First-principles data

B2 RuGa (Pm-3m) by revTPSS → V/N 13 A^3/atom; vs experiment: volume = 13.64 Å³/atom (diffraction)
Sr5Au2Bi (I4/mcm) by r²SCAN → V/N 35 A^3/atom
Mg5Pd6Zn (Immm) by r²SCAN → V/N 15 A^3/atom
GaMnFe2 (Fm-3m, No. 225) by OFR2 → V/N 11 A^3/atom